{"compound": "inverse spinel iron orthotitanate", "space_group": "Imma", "method": "PBE+D3", "remark": "D3 may have made this false", "incompressibility [GPa]": 168, "measured": "Fe2TiO4 (spinel (low-pressure phase), Fd-3m): bulk modulus 144 GPa (powder, 300 K, equation-of-state fit to XRD volumes)"}
{"compound": "Ca2(O2)F2", "space_group": "C2/m", "method": "DFT-r2SCAN", "average Bader volume of Ca [Å3]": 11.5, "average Bader volume of O [Å3]": 12.2, "average Bader volume of F [Å3]": 14.9}
{"compound": "HoB12 (holmium dodecaboride)", "space_group": "Fm-3m", "method": "r2SCAN with the coupling to phonons", "linear specific heat coefficient at the r2SCAN level [mJ/(mol K²)]": 2.89}
{"compound": "In/GaP (110) contact", "method": "DFT-r2SCAN", "specific interface energy γ_i [J/m²]": 0.409}
{"compound": "VMn2Zn", "space_group": "P4/mmm", "method": "DFT-r2SCAN", "formation energy per atom [eV atom⁻¹]": -0.2}
{"compound": "Ba5Sb", "space_group": "P4/mmm", "method": "DFT-r2SCAN", "average Bader volume of Ba [Å3]": 59.6, "average Bader volume of Sb [Å3]": 54.3}
{"compound": "SrPrAl3O7", "space_group": "Cmm2", "method": "DFT-r2SCAN", "formation energy per atom [eV atom⁻¹]": -3.4}
{"compound": "ZnO (zinc(II) oxide)", "system": "(10-10) facet, terminated by ZnO over ZnO, from the bulk band edges", "method": "DFT-r2SCAN", "surface electron affinity (EA) [eV]": 4.9, "measured": "surface electron affinity 4.6 eV ((10-10) face)"}
{"compound": "Mg3Cu2In", "space_group": "P4/mmm", "method": "DFT-r2SCAN", "electronic density of states near the Fermi level (within about 0.2 eV) [states/eV per atom]": 0.289, "intraband plasma frequency ω_p (isotropic average) [eV]": 7.888, "unscreened plasma energy in the basal plane [eV]": 8.138, "c-axis Drude plasma frequency [eV]": 7.362, "mean ρ_0 × λ over crystal directions [10⁻¹⁶ Ω m²]": 9.737, "(ρλ)_ab [10⁻¹⁶ Ω m²]": 9.318}
{"compound": "RbTlIn2Br4", "space_group": "P2/m", "method": "r2SCAN+rVV10", "cell volume per atom [Å^3/atom]": 37}
{"compound": "amorphous Si72La28 oxynitride with 69% N", "method": "r2SCAN+rVV10", "remark": "a learned potential made the glass", "mean Born effective charge of lanthanum [e]": 4.07, "mean Born effective charge of nitrogen [e]": -2.58, "mean Born effective charge of oxygen [e]": -2.22, "mean Born effective charge of silicon [e]": 3.17}
{"compound": "C6H2Cl4", "space_group": "P21/c", "method": "MS-B86bl", "remark": "doubtful: it includes the strain energy of another functional's geometry", "formation energy per atom [eV atom⁻¹]": 0.0}